Simulation summary

Ag2CdS4Si in Pmn2_1, orthorhombic, electrons / HSE06 + SOC / S at carrier concentration 1e+18 cm⁻³ and T = 300 K -305 uV/K / S at carrier concentration 1e+19 cm⁻³ and T = 300 K -130 uV/K / S at carrier concentration 1e+20 cm⁻³ and T = 300 K -35 uV/K
Bi3Se4(0001) [R-3m]/Bi2Se3(0001) [R-3m] stack / r2SCAN+rVV10 with HSE06 band edges (remark: this method failed a lab check: a barrier's change between two metals on one substrate) / hole injection barrier 1.03 eV
Ca6MoO8(110) in I4/mmm, tetragonal, terminated by O over Ca4O2, from the bulk band edges / r2SCAN+U / E_vac − E_VBM 3.05 eV
La4O12Ti3 in R-3, rhombohedral / DD-r2SCANH with spin-orbit coupling / minimum direct energy gap less the fundamental gap with the dielectric-dependent hybrid DD-r²SCANH 0.00 eV
HfSSe2 in P2_1/m, monoclinic / evGW0 from r2SCAN / smallest direct gap from eigenvalue self-consistent GW0 1.70 eV
AgCd2GaSe4 in Cm, monoclinic, (010)-plane biaxial strain: +2% / r2SCAN / largest Ga–ligand distance in the first coordination shell 2.540 angstrom / ε_zz (z normal to the (010) plane) -1.982 %
B2BaSe4 in Cccm, orthorhombic / r2SCAN+rVV10 / electric field gradient V_zz at Ba 7.26 ×10²¹ V/m² / Ba-site field-gradient asymmetry parameter 0.03 / Ba NQCC (absolute value) 41.5 MHz / max. NQR freq. (Ba) 20.7 MHz / electric field gradient V_zz at B -0.113 ×10²¹ V/m² / B-site field-gradient asymmetry parameter 0.20
Nd4S12Si3 in R3c, rhombohedral, at T = 600 K / r2SCAN / frequency below which phonons contribute 50% of κ_L 42 cm^-1 / frequency below which phonons contribute 90% of κ_L 137 cm^-1
Co8Fe in I4/mmm, tetragonal / r2SCAN + SOC / magnetization due to electron spin 2.08 T
Ni6Ge5 in C2/m / r2SCAN / Ni 3d PDOS at E_F (states/eV/Ni atom) 0.32 / Ge 4s PDOS at E_F (states/eV/Ge atom) 0.040 / Ge 4p PDOS at E_F (states/eV/Ge atom) 0.19
Ag2CdSnSe3S in Cm / HSE06 + SOC / intrinsic carrier density at 600 K 5.5e+15 cm⁻³ / intrinsic carrier density at 900 K 1.7e+17 cm⁻³
orthorhombic SiS2 in Ibam / r2SCAN+rVV10 (remark: without LO-TO splitting) / highest Γ-point phonon frequency 623 cm^-1 [measured: highest zone-centre phonon = 630 cm⁻¹ (bulk chain structure of edge-sharing tetrahedra, Raman)]
MgPb2S5Sn in Cmc2_1, orthorhombic / r2SCAN+rVV10 / electric field gradient V_zz at Mg -0.37 ×10²¹ V/m² / Mg-site field-gradient asymmetry parameter 0.91 / Mg NQCC (absolute value) 1.77 MHz / max. NQR freq. (Mg) 0.475 MHz / electric field gradient V_zz at Sn -10.1 ×10²¹ V/m² / Sn-site field-gradient asymmetry parameter 0.25
AuCa4Zn(110) in P4/mmm, tetragonal, thickness t = 10.3 Å / rev-vdW-DF2 (remark: doubtful: it includes the strain energy of another functional's geometry) / surface formation energy 0.66 J/m^2
V3Ag in Cmmm / r2SCAN / Im ε_inter at ħω = 3 eV 19 / Im ε_inter at ħω = 5 eV 7.1
AsCoLaN in P4/nmm, tetragonal / r2SCAN + SOC / m_L(Co) with spins along the c direction 0.027 Bohr magnetons